Q: What does r²SCAN+rVV10 give for Cs$_3$Fe$_3$O$_4$F$_4$ (space group P$\bar{4}$, #81)?
A: The calculated least direct gap is 2.40 eV.

Task: estimate the PBEsol result for beta-NaFeO2-type LiGaS$_2$(110) (10.1 Å slab).
Answer: surface energy 0.67 J/m²

Q: What does PBE give for YAuSn (space group P6$_3$mc, #186)?
A: The density of states within about 0.2 eV of the Fermi level is 0.148 states/eV per atom.

Task: estimate the PBE+D3(BJ) result for a two-dimensional (2D) nanosheet of Cu$_2$WP$_2$Cl$_2$ (space group Fmm2, #42) (3 ML).
Answer: cleavage energy 0.46 J/m²

Task: estimate the r²SCAN+rVV10 result for HgZn2S3 (space group Cc).
Answer: calculated least direct gap 1.46 eV

Task: estimate the r²SCAN+D4 result for LuBiTe$_2$S (space group R3m, #160).
Answer: magnetic moment 0.00 μB per atom

Q: What does PBEsol with the coupling to phonons give for Li$_2$AuGe (space group F$\bar{4}$3m, #216)?
A: The Sommerfeld coefficient γ is 3.53 mJ/(mol K²).

Task: estimate the HSE06 result for NaCu3O2 (space group Ibam).
Answer: calculated least direct gap 2.31 eV

Task: estimate the PBEsol result for CaCd2Sb2 (space group P-3m1).
Answer: volume 27.9 Å³ per atom
When it is measured, the volume is 28.44 Å³/atom (diffraction).

Task: estimate the r²SCAN result for KCrP2Se7 (space group C2).
Answer: volume 28.1 Å³ per atom

Task: estimate the r²SCAN with independent particles and HSE06's gap, at 589 nm result for NaTi2(AsO4)3 (space group R-3c).
Answer: birefringence at 589 nm, if that lies below the direct gap 0.002 and refractive index at 589 nm, if that lies below the direct gap 1.88

Q: What does r²SCAN with the coupling to phonons give for Y$_2$SiS (space group I4$_1$/amd, #141)?
A: The Sommerfeld coefficient γ in r2SCAN is 1.60 mJ/(mol K²).

Task: estimate the PBEsol result for Ta substituting for Hf in HfNi3 (space group P63/mmc) (1 in 6) (remark: doubtful: it includes the strain energy of another functional's geometry).
Answer: substitution energy 0.64 eV

Task: estimate the PBE result for ReNF (space group I4/m, #87) (remark: metallic, and in good metals electrons carry most of the heat).
Answer: Debye mean of the sound speeds 2.11 km/s, highest sound speed in any direction 5.21 km/s, lowest sound speed in any direction 1.26 km/s, acoustic impedance of a polycrystal 34.5 MRayl and least lattice thermal conductivity at 300 K by Cahill's model 0.71 W/(m K)

Task: estimate the r²SCAN+rVV10 result for Rb$_2$HfF$_6$ (space group Fm$\bar{3}$m, #225).
Answer: magnetic moment 0.00 μB per atom

Task: estimate the r²SCAN+rVV10 result for Na$_2$CdSnS$_4$ (space group I$\bar{4}$2m, #121).
Answer: magnetic moment 0.00 μB per atom